Simulation summary

Compound  Symmetry  System  Theory  Average volume per atom [Å³ per atom]  expt.
CrOSe  C2/m  -  DFT (r2SCAN)  15.6  -
GaIn3NSb3  R3m  -  DFT (r2SCAN)  28.4  -
AcAm3N4  Cmmm  -  DFT (r2SCAN)  16.8  -
BaTl2Te2  R-3m  -  HSE06+D3  36.5  -
hexagonal HgO  P3_121  -  r²SCAN+rVV10  16.0  HgO (Imm2): volume = 16.13 Å³/atom (diffraction)
InCd2KSe4  I-42m  (001) plane strained biaxially by +3%  DFT (r2SCAN)  30.0  -
Nb14CoB30  P6/mmm  -  DFT (r2SCAN)  9.2  -
CdAsSe2Cl  C2/m  -  r²SCAN+rVV10  25.0  -